Simulation summary

We ran r²SCAN+rVV10 on K$_3$Pb$_2$NpTe$_6$ (C2/m, no. 12) and found that its shear modulus is 13.9 GPa, its Young's modulus (Y) is 35.7 GPa, its Poisson coefficient is 0.29, its calculated density is 5.79 g/cm^3, its bulk modulus is 28.0 GPa and its universal anisotropy index A^U is 2.0.
When LaY$_2$InN (P4/mmm, no. 123) is calculated with PET-OMAD-S (machine-learned potential), the Debye temperature Θ$_D$ from the average sound velocity is 315.9 K.
When conduction electrons in GeSi$_2$As$_3$ (C2/m, no. 12) is calculated with r²SCAN+SOC (remark: The undoped crystal's own electrons and holes change the coefficient by 10 μV/K or more up to 10¹⁸ per cm³ at 900 K, and the second set's often at heavier doping and lower temperature too. Those values hang on the gap, and on giving electrons and holes the same relaxation time. r2SCAN usually makes a gap too narrow. HSE06 gives these bands a gap of 1.24 eV), the S (600 K, doping 1e+18 cm⁻³) is -580 μV/K, the S (600 K, doping 1e+19 cm⁻³) is -383 μV/K, the S (600 K, doping 1e+20 cm⁻³) is -195 μV/K and the S (600 K, doping 1e+21 cm⁻³) is -65 μV/K.
When BaCo2Ga6Al3 (P6/mmm) is calculated with r2SCAN, the shortest Co–Al bond length is 2.26 Å, the shortest Co–Ga bond length is 2.55 Å and the shortest Ba–Ga bond length is 3.49 Å.
When Mg$_2$NiIr$_3$Si$_4$ (P$\bar{4}$m2, no. 115) is calculated with r2SCAN, the theoretical E$_{gap}$ is 0.0 eV.
When a Nb$_2$AlC (0001)/SnO (001) Schottky contact is calculated with r²SCAN+rVV10 with HSE06 band edges (remark: this method failed a lab check: a barrier's change between two metals on one substrate), the n-SBH is -0.01 eV and the p-SBH is 0.25 eV.
When CaMg$_2$Au (Cmcm, no. 63) is calculated with PBEsol+SOC, the electron–phonon coupling constant λ is 0.23, the relative contribution of the three lowest phonon branches to λ is 25 %, the SC transition temperature (Tc) is 0.00 K, the superconducting Tc from anisotropic theory is 0.00 K, the electronic heat capacity coefficient renormalised by electron-phonon coupling is 5.6 mJ/(K² mol of formula units) and the DOS at E$_F$ summed over both spin channels is 0.48 per eV per atom.
When the (11$\bar{2}$0) surface of MgAu$_2$ZnAl (P3m1, no. 156) (8.9-Å-thick slab) is calculated with LDA (remark: doubtful), the density of electronic states g(E) within roughly 0.2 eV on either side of the Fermi level is 0.290 states/eV per atom.
Experiment gives MoP (WC-type hexagonal, P-6m2) a bulk modulus of 213 GPa (powder, 300 K, high-pressure synchrotron XRD). When MoP (P63/mmc) is calculated with r2SCAN, the bulk modulus is 226 GPa.
When Sc$_4$Hf$_3$O$_{12}$ (P1, no. 1) is calculated with r2SCAN, the calculated density is 6.87 g/cm^3, the signed distance to the hull of all other phases (positive above) is 17 meV/atom and the E$_{coh}$ is 7.46 eV/atom.
When the (10$\bar{1}$4) surface of O3-type NaCrO$_2$ (O-terminated, with NaCr beneath) is calculated with r²SCAN+U, the occupied surface-state level above the bulk VBM is 0.23 eV, the unoccupied surface-state position below the conduction band edge is 0.69 eV and the mean in-plane tensile surface stress is 1.6 N/m.
We ran r²SCAN+rVV10 on KAlSnS$_4$ (I$\bar{4}$, no. 82) and found that its splitting of the top two valence bands is 0.00 eV.
We ran diffusion Monte Carlo on cohesion (with LDA's fixed nodes, against r²SCAN) on P2O5 (Fdd2) and found that its diffusion Monte Carlo correction to the cohesive energy is 0.00 eV/atom.
We ran B3LYP on Si$_{28}$C$_3$As (I$\bar{4}$3m, no. 217) and found that its magnetization M is 0.0 μB per atom.
We ran PBEsol on SrCaBr$_4$ (Cmmm, no. 65) (cell parameters taken from SrCaCl$_4$) and found that its softest optical mode frequency at q = 0 (negative if unstable) is -48.99 1/cm, its ⟨ε$_∞$⟩ is 3.417 and its isotropically averaged refractive index n(λ → ∞) is 1.849.
When ZrTi$_4$N$_5$ (I4/mmm, no. 139) is calculated with SCAN, the density of electronic states g(E) within roughly 0.2 eV on either side of the Fermi level is 0.413 states/eV per atom.